DFT results

Task: estimate the WC result for BaPbN2C2S2Cl2 (Pm) (under uniaxial strain of -0.8% in the [010] direction).
Answer: average electron effective mass 0.81 m₀

Q: What does DFT (LDA) give for a sheet of GeSb2Se4 (R3m) (1-layer slab)?
A: The cleaving energy is 0.44 J m-2.

Task: estimate the DFT-r2SCAN result for fluorite-type AuGa2.
Answer: density of electronic states g(E) within roughly 0.2 eV on either side of the Fermi level 0.288 states/eV per atom, mean carrier speed at the Fermi energy 11.68 10⁵ m/s, direction-averaged Drude plasma frequency 7.726 eV and direction-averaged ρλ 10.48 10⁻¹⁶ Ω m²

Q: What does DFT (LDA) give for LaMg2 (Fd-3m)?
A: The E_form is -0.10 eV atom⁻¹.

Task: estimate the DFT-r2SCAN result for Mg2Ni3P (R-3m).
Answer: volume per atom 12.6 Å³ per atom

Task: estimate the r²SCAN+rVV10 result for Bi2Mn2Se5 (P-3m1).
Answer: max. atomic moment 4.41 Bohr magnetons, saturation magnetization 0.00 T and FM stabilisation energy against the most favourable competing order -27 meV per magnetic atom

Q: What does PBE0@PBE give for In3AlO6 (R3) (+2.4% biaxial strain in the (10-10) plane)?
A: The calculated E_g (direct) is 3.591 eV.

Task: estimate the DFT (LDA) result for SnCN2 (R-3m).
Answer: calculated electronic band gap 0.22 eV

Q: What does DFT-PBE give for LaH2 (Pnma)?
A: The crystal density is 5.63 g cm⁻³, the E_compound − E_competing phases is 137 meV atom⁻¹, the cohesive energy is 3.41 eV atom⁻¹ and the DOS(E_F) is 0.57 per eV per atom.
In the lab, LaH2 (fcc, Fm-3m) shows a density of 5.14 g/cm³.

Task: estimate the DFT-r2SCAN result for Nb4CuSi (P4/mcc).
Answer: total magnetic moment per atom 0.00 Bohr magnetons per atom

Q: What does r²SCAN+rVV10 give for K2GeI6 (P4/mnc)?
A: The total magnetic moment per atom is 0.00 Bohr magnetons per atom.

Task: estimate the DFT-PBE result for PdNiGeSi (Pmn21) (ε_biax = +1% in the (100) plane).
Answer: a-axis length 3.285 angstrom, unit-cell parameter b 5.784 angstrom, length of lattice vector c 6.107 angstrom, crystal density 7.610 g cm⁻³, average nearest-neighbor distance 2.412 angstrom and minimum first-shell distance around Pd 2.469 angstrom

Task: estimate the r²SCAN+rVV10 result for Fe2CoIr (Fm-3m).
Answer: saturation magnetization 2.15 T and FM stabilisation energy against the most favourable competing order 135.8 meV per magnetic atom

Task: estimate the DFT-r2SCAN result for Ru2Ir (P-3m1).
Answer: volume per atom 13.8 Å³ per atom

Q: What does VASP (RPBE) give for the Rh-terminated Rh/Ru bilayer on Ir(111) at 50 °C and an imposed strain ε = −1.5%?
A: The d-band center ε_d is -1.94 eV, the lowest second-layer exchange energy is 0.40 eV, the ΔE_ads(CO) is -1.37 eV and the M–CO stretching frequency of atop CO is 458 1/cm.

Q: What does DFT-PBEsol give for wurtzite InN (P63mc)?
A: The volume per atom is 15.4 Å³ per atom.
Measurements on it find a volume of 15.39 Å³/atom (diffraction).

Q: What does a constant relaxation time in r²SCAN give for NiHfS2 (P63mc) (temperature: 600)?
A: The Seebeck coefficient S at 600 K and zero doping is 282 uV/K.

Task: estimate the PET-OMAD-S (machine-learned potential) result for ordered Ga0.5Al0.5P (P-4m2) (ε_biax = +1.2% in the (110) plane).
Answer: E_strain 2.104 meV atom⁻¹ and mean biaxial stress (tension positive) 1.382 GPa

Task: estimate the DFT-r2SCAN result for K2PdRhF6 (I4/m) (remark: the magnetic order is undecided).
Answer: total magnetic moment per atom 0.10 Bohr magnetons per atom

Task: estimate the PET-OMat-S (machine-learned potential) result for RuCuAl2 (P4/mmm).
Answer: volume per atom 13.4 Å³ per atom

Task: estimate the DFT-PBE result for LiYPtPb (F-43m).
Answer: crystal density 10.31 g cm⁻³, cohesive energy 4.31 eV atom⁻¹ and DOS(E_F) 0.01 per eV per atom

Q: What does r²SCANh give for BaZn(CO3)2 (P212121)?
A: The E_form is -2.01 eV atom⁻¹.

Q: What does DFT-r2SCAN give for Ba2BiScO5 (I4mm)?
A: The mean refractive index change per unit pressure is 8.30 10⁻³ per GPa, the stress-optical constant C_max is 8.67 per TPa, the maximum acousto-optical figure of merit n⁶p²/(ρv³) for longitudinal sound waves is 9.79 10⁻¹⁵ s³/kg and the Brillouin figure (n⁷p²/ρv)_max is 242.9 10⁻⁹ m² s/kg.

Task: estimate the GFN1-xTB (tight binding) result for BN (P-6m2) (started as P-6m2).
Answer: volume per atom 9.3 Å³ per atom
When BN (F-43m) is measured, the volume is 5.91 Å³/atom (diffraction).